Computed values

compound & symmetry & case & lab value & method & remark & result \\
\hline
fingerite (V$_{6}$Cu$_{11}$O$_{26}$) & - & - & - & r2SCAN+U & - & theoretical E$_{g}$ (direct) 1.13 eV \\
Co$_{8}$NbHf$_{2}$Sc & R3m & - & - & r2SCAN & - & formation energy -0.20 eV/atom \\
Hf$_{2}$CuSb$_{3}$ & P$\bar{4}$m2 & - & - & WC & - & electronic DOS in a window of about ±0.2 eV centered on the Fermi energy 0.551 states/eV per atom \\
ZrHfO$_{4}$(010) surface & P2$_{1}$/c & outermost layer 2 O, subsurface HfZr & - & r2SCAN & - & displacement of surface oxygen atoms away from the middle of the slab 0.03 Å \\
cubic TiN(100) contact on monoclinic La$_{2}$SiO$_{5}$(010) & - & - & - & r2SCAN+rVV10 with HSE06 band edges & this method failed a lab check: a barrier's change between two metals on one substrate & Schottky barrier Φ$_{n}$ 1.40 eV; Schottky barrier Φ$_{p}$ 4.84 eV \\
KCuS & Pnma & S vacancy, in the growth that favours it most & - & r2SCAN+rVV10 with HSE06 band edges & further charges may be stable & formation energy with the Fermi level at midgap 2.53 eV \\
Ir$_{3}$NiCa$_{2}$As$_{4}$ & P$\bar{4}$m2 & - & - & r2SCAN & - & absorptive part of the interband relative permittivity at 0.5 eV 66; absorptive part of the interband relative permittivity at 0.75 eV 51; absorptive part of the interband relative permittivity at 1 eV 26; absorptive part of the interband relative permittivity at 1.25 eV 29; absorptive part of the interband relative permittivity at 1.5 eV 20; absorptive part of the interband relative permittivity at 2 eV 10 \\
SiTe & Cmc2$_{1}$ & - & - & HSE06+D3 & - & unit cell dimension a 3.815 Å; b 14.96 Å; c-axis lattice parameter 4.051 Å; calculated density 4.473 g cm⁻³; mean nearest-neighbour distance 2.445 Å; average layer-to-layer distance 7.479 Å \\
Al$_{9}$Pd$_{3}$La$_{2}$ & Cmcm & - & - & r2SCAN & - & mean La Bader volume 22.0 Å³; mean Pd Bader volume 29.4 Å³; mean Al Bader volume 13.2 Å³ \\
BaS$_{3}$(100) surface & Aea2 & 3.4 Å film & - & PBEsol & - & VBM depth below vacuum 4.20 eV \\
Pt$_{4}$SeS$_{3}$(103) surface & P$\bar{4}$m2 & - & - & r2SCAN & may be polar & γ$_{surf}$ 0.99 J/m2 \\
phenacite (Be$_{2}$SiO$_{4}$) & - & - & shear modulus = 98.9 GPa (phenacite, single crystal, 298 K, isotropic average), C11 = 341.9 GPa (phenacite, single crystal, 298 K), C12 = 148 GPa, C13 = 136 GPa & r2SCANh & - & modulus of elasticity in shear (isotropic) 106 GPa; Young's modulus of a randomly oriented polycrystal 269 GPa; ν (polycrystalline) 0.269; elastic modulus C$_{11}$ 341 GPa; elastic modulus C$_{12}$ 144 GPa; elastic modulus C$_{13}$ 92.8 GPa \\
B33 HfPt & Cmcm & - & - & r2SCAN & - & ħω_p 4.02 eV; r.m.s. Fermi speed 5.43 ×10⁵ m/s; electrical resistivity times electron MFP 17.4 ×10⁻¹⁶ Ω m²; smallest principal plasma frequency 3.44 eV; plasma frequency along the direction where it is highest 4.77 eV; figure of merit ρλ along the optimal transport axis 13.1 ×10⁻¹⁶ Ω m² \\
Fe$_{2}$Cr & P$\bar{3}$m1 & - & - & r2SCAN & - & shear modulus 98.9 GPa; Young's modulus 253 GPa; Poisson's ratio ν 0.28; calculated density 7.91 g cm⁻³; hydrostatic bulk modulus 191 GPa; universal anisotropic index 0.37 \\
ZnHgCd$_{2}$Se$_{4}$ & Cm & +1.6% biaxial strain in the (001) plane, other dimensions held & - & PBEsol & doubtful: the gap is so narrow that the bands may be crossed or inverted & theoretical minimum direct energy gap 0.067 eV \\
Ti$_{5}$Al$_{2}$N$_{3}$(01$\bar{1}$2) surface & R$\bar{3}$m & outermost layer Al, subsurface Ti, Ti, N and TiN & - & r2SCAN & - & γ$_{surf}$ 1.81 J/m2 \\
Ge$_{3}$MoN$_{3}$ & P$\bar{6}$m2 & - & - & r2SCAN & - & formation energy -0.15 eV/atom \\
ZrPd6Ag & P4/mmm & - & - & r2SCAN & - & CIELAB lightness 80; a* coordinate in CIELAB color space -1; yellowness (b*) -3; chroma C* 3 \\
MoCr2Pt9 & P4/mmm & - & - & r2SCAN & - & average Bader charge of Mo 1.28 e; average Bader charge of Cr 1.16 e; average Bader charge of Pt -0.40 e \\
Li$_{3}$GeBO$_{5}$ & Pna2$_{1}$ & - & - & B3LYP & - & magnetic moment per atom 0.00 Bohr magnetons per atom \\
CuBi$_{2}$CsS$_{4}$ & Cmc2$_{1}$ & - & - & HSE06 & - & theoretical E$_{g}$ (direct) 1.27 eV; theoretical band gap in the presence of spin-orbit coupling 0.63 eV \\
NbNaK$_{2}$OF$_{5}$ & I4mm & - & - & r2SCAN & - & AFM ordering temperature (T$_{N}$) 0.51 K; mean-field critical temperature 1.2 K; Curie–Weiss θ -1.2 K; energy width of the spin-wave spectrum 0.63 meV; maximum magnon velocity 0.41 km/s \\
In$_{2}$PdNa$_{3}$O$_{6}$ & C2/m & - & - & r2SCAN & - & energy above hull (E$_{hull}$) 50 meV per atom; cohesive energy 4.00 eV/atom; calculated density 5.76 g cm⁻³ \\
Zr$_{6}$CN$_{2}$(2$\bar{1}$$\bar{1}$1) surface & P$\bar{3}$1m & - & - & r2SCAN & - & γ$_{surf}$ 1.64 J/m2 \\